Computed values

crystal  symmetry  case  observed  method  result
tetragonal PdLiH2  P4/mmm  -  -  PBEsol  volume 7.7 Å³/atom
β-Ge3N4  P63/m  (0001) surface, 6.1 Å film  -  LDA  surface ionization energy 6.49 eV
tetragonal TcEuH8  P4/nnc  -  -  r2SCAN  density 4.96 g/cm³; energy above competing phases 78 meV/atom; cohesive energy 2.90 eV/atom; states at Fermi level 0.34 per eV per atom
CuTe  P63/mmc  -  CuTe (Pmmn): formation enthalpy -6 kcal/mol (298 K)  r2SCAN  formation energy 0.02 eV/atom
monoclinic Pb2Cs2S3  C2  -  -  r2SCAN  density 4.52 g/cm³; cohesive energy 3.18 eV/atom
zinc blende CdSe  -  (111) biaxial strain, ε = +2.4%  unstrained CdSe (sphalerite, F-43m): band gap 1.7 eV (300 K, direct)  LDA  calculated band gap 0.37 eV
tetragonal WNb2Ge2  P4/mbm  element: Ge  -  a learned potential, harmonic, on a structure that the potential relaxed and DFT didn't  lowest optical phonon at Γ (negative if imaginary) by a learned potential 86 cm⁻¹; highest phonon at Γ without the LO shift by a learned potential 303 cm⁻¹; lowest phonon among the waves that double the cell (negative if imaginary) by a learned potential 14 cm⁻¹; most imaginary phonon (negative, or 0 if there is none) by a learned potential 0 cm⁻¹; top of the phonon spectrum by a learned potential 314 cm⁻¹; mean phonon frequency by a learned potential 178 cm⁻¹
monoclinic C6H3O2NCl2  P21/m  -  volume 13.26 Å³/atom (293 K, diffraction)  r²SCAN+D4  volume 12.6 Å³/atom
hexagonal Rh6CaP4  P-6m2  -  -  a learned potential, harmonic, on a structure that the potential relaxed and DFT didn't  lowest optical phonon at Γ (negative if imaginary) by a learned potential 28 cm⁻¹; highest phonon at Γ without the LO shift by a learned potential 411 cm⁻¹; lowest phonon among the waves that double the cell (negative if imaginary) by a learned potential 34 cm⁻¹; most imaginary phonon (negative, or 0 if there is none) by a learned potential 0 cm⁻¹; top of the phonon spectrum by a learned potential 411 cm⁻¹; mean phonon frequency by a learned potential 222 cm⁻¹
rock salt BaS  -  (001) biaxial strain, ε = +0.5%  -  PBEsol  Poisson's ratio (Hill average) 0.260; longitudinal speed of sound in a polycrystal 4.255 km/s; transverse speed of sound in a polycrystal 2.425 km/s; elastic Debye temperature 252.3 K
orthorhombic Ca2Sr2SbBr5  Immm  -  -  HSE06  calculated least direct gap 2.10 eV
monoclinic Ba3AsI3  P21/m  -  -  r2SCAN  density 4.34 g/cm³; energy above competing phases 13 meV/atom; cohesive energy 3.71 eV/atom